{"compound": "Y2AgNiO5", "space_group": "P21/c", "method": "r²SCAN+U", "volume per atom [Å3/atom]": 14.1}
{"compound": "GaBNP", "space_group": "C2/m", "method": "rev-vdW-DF2", "volume per atom [Å3/atom]": 13.9}
{"compound": "AuCo3Sc4", "space_group": "No. 123", "method": "r²SCAN", "volume per atom [Å3/atom]": 16.7}
{"compound": "LaPtGe2Al", "space_group": "No. 107", "method": "SevenNet-l3i5 (machine-learned potential)", "volume per atom [Å3/atom]": 20.5}
{"compound": "Sc2NiSi3", "space_group": "Fmmm", "method": "r²SCAN", "volume per atom [Å3/atom]": 16.2}
{"compound": "Ti4C3", "space_group": "R-3m", "method": "SevenNet-l3i5 (machine-learned potential)", "volume per atom [Å3/atom]": 11.6}
{"compound": "HfPt7Ge2", "space_group": "I4/mmm", "method": "r²SCAN", "volume per atom [Å3/atom]": 16.4}
{"compound": "W", "space_group": "Im-3m", "system": "+0.5% uniaxial strain along [111]", "measured": "unstrained W (Im-3m): volume 15.85 Å³/atom (diffraction)", "method": "TM", "volume per atom [Å3/atom]": 15.9}
{"compound": "CoCrTi2", "space_group": "No. 123", "method": "r²SCAN", "volume per atom [Å3/atom]": 13.7}
{"compound": "pyrite FeS2", "space_group": "No. 205", "measured": "volume 13.25 Å³/atom (295 K, diffraction)", "method": "RPBE", "volume per atom [Å3/atom]": 13.5}
{"compound": "C6H6", "space_group": "Pbca", "system": "+1.5% biaxial strain in the (010) plane", "measured": "unstrained C6H6 (Pbca): volume 10.30 Å³/atom (150 K, diffraction)", "method": "HSE06+D3(BJ)", "remark": "doubtful: the cell isn't fully relaxed", "volume per atom [Å3/atom]": 9.7}
{"compound": "Ca2O5I", "space_group": "No. 5", "method": "vdW-DF3-opt1", "volume per atom [Å3/atom]": 15.7}
{"compound": "θ-Al2Cu", "measured": "volume 14.96 Å³/atom (diffraction)", "method": "r²SCAN", "volume per atom [Å3/atom]": 14.4}
{"compound": "ZnPdLaSi2", "space_group": "No. 119", "method": "WC", "volume per atom [Å3/atom]": 17.8}
{"compound": "CsIrS2O8", "space_group": "No. 12", "method": "r²SCAN", "volume per atom [Å3/atom]": 15.1}
{"compound": "BaRhI6", "space_group": "P-1", "system": "no spin", "method": "r²SCAN", "volume per atom [Å3/atom]": 42.4}
{"compound": "ZrSbAs", "space_group": "No. 12", "method": "r²SCAN+rVV10", "volume per atom [Å3/atom]": 21.9}
{"compound": "Ta2ScC3", "space_group": "No. 12", "method": "r²SCAN", "volume per atom [Å3/atom]": 11.4}
{"compound": "IrF4", "space_group": "Cmce", "method": "r²SCAN+rVV10", "volume per atom [Å3/atom]": 12.1}
{"compound": "Sc2SrSe4", "space_group": "No. 10", "method": "r²SCAN+rVV10", "volume per atom [Å3/atom]": 26.9}
{"compound": "Fe3VZr2", "space_group": "No. 194", "method": "r²SCAN", "volume per atom [Å3/atom]": 15.4}
{"compound": "Li5Ni3Mn2O10", "space_group": "P-1", "method": "r²SCAN+U", "volume per atom [Å3/atom]": 8.5}
{"compound": "SrY2Ag2Al7", "space_group": "R-3m", "method": "r²SCAN", "volume per atom [Å3/atom]": 20.1}
{"compound": "B1 TiC", "system": "[001] axis strained uniaxially by -0.75%", "measured": "unstrained TiC (Fm-3m): volume 10.13 Å³/atom (diffraction)", "method": "HSE03", "volume per atom [Å3/atom]": 9.9}